Computed values

beta-GaS (space group P63/mmc) by vdW-DF2 → isotropic shear modulus 14.3 GPa, isotropic Young's modulus 36.6 GPa, isotropic Poisson's ratio 0.281, elastic constant C11 88.4 GPa, elastic constant C12 21.4 GPa, elastic constant C13 8.1 GPa [measured: C11 = 122 GPa (Brillouin scattering by Polian et al.), C12 = 33 GPa, C13 = 15 GPa (295 K, ultrasound)]
cubic CeOs$_{4}$P$_{12}$ (cerium osmium phosphide) (space group Im$\bar{3}$) by BEEF-vdW → isotropic shear modulus 119 GPa, isotropic Young's modulus 290 GPa, isotropic Poisson's ratio 0.215, elastic constant C11 332 GPa, elastic constant C12 88.5 GPa, elastic constant C13 88.5 GPa
half-Heusler titanium nickel stannide by rVV10 → isotropic shear modulus 65.3 GPa, isotropic Young's modulus 167 GPa, isotropic Poisson's ratio 0.275, elastic constant C11 213 GPa, elastic constant C12 78.2 GPa, elastic constant C13 78.2 GPa [measured: shear modulus = 67.5 GPa (half-Heusler, isotropic polycrystal, printed as c44, RUS), Young's modulus = 171.6 GPa (half-Heusler, polycrystal, hot-pressed, RUS), Poisson's ratio = 0.271 (half-Heusler, polycrystal, hot-pressed)]
Bi12SiO20 (space group I23) by r²SCAN+D4 → isotropic shear modulus 34.4 GPa, isotropic Young's modulus 88.2 GPa, isotropic Poisson's ratio 0.282, elastic constant C11 138 GPa, elastic constant C12 32.4 GPa, elastic constant C13 32.4 GPa [measured: shear modulus = 33 GPa, Young's modulus = 84 GPa, Poisson's ratio = 0.28, C11 = 129.8 GPa, C12 = 29.7 GPa (cubic, single crystal, 298 K)]
rock salt barium monoselenide by BEEF-vdW → isotropic shear modulus 20.9 GPa, isotropic Young's modulus 52.0 GPa, isotropic Poisson's ratio 0.246, elastic constant C11 77.2 GPa, elastic constant C12 12.6 GPa, elastic constant C13 12.6 GPa
alpha-elemental chromium by MS2 → isotropic shear modulus 146 GPa, isotropic Young's modulus 333 GPa, isotropic Poisson's ratio 0.143, elastic constant C11 396 GPa, elastic constant C12 34.6 GPa, elastic constant C13 34.6 GPa [measured: shear modulus = 115.3 GPa (bcc), Young's modulus = 279 GPa (300 K, bulk), Poisson's ratio = 0.2134 (298 K, quasi-isotropic), C11 = 350 GPa (bcc), C12 = 67.8 GPa (bcc, single crystal, 298 K)]
half-Heusler titanium cobalt antimonide by vdW-DF2 → isotropic shear modulus 59.2 GPa, isotropic Young's modulus 152 GPa, isotropic Poisson's ratio 0.279, elastic constant C11 205 GPa, elastic constant C12 69.0 GPa, elastic constant C13 69.0 GPa [measured: Young's modulus = 196 GPa (sound velocities)]
KTaO3 (space group Pm-3m) by HSE06 hybrid DFT → isotropic shear modulus 137 GPa, isotropic Young's modulus 338 GPa, isotropic Poisson's ratio 0.234, elastic constant C11 466 GPa, elastic constant C12 85.1 GPa, elastic constant C13 85.1 GPa [measured: shear modulus = 124 GPa, Young's modulus = 316 GPa, Poisson's ratio = 0.27, C11 = 393.6 GPa, C12 = 102.7 GPa (cubic perovskite, single crystal, Brillouin scattering)]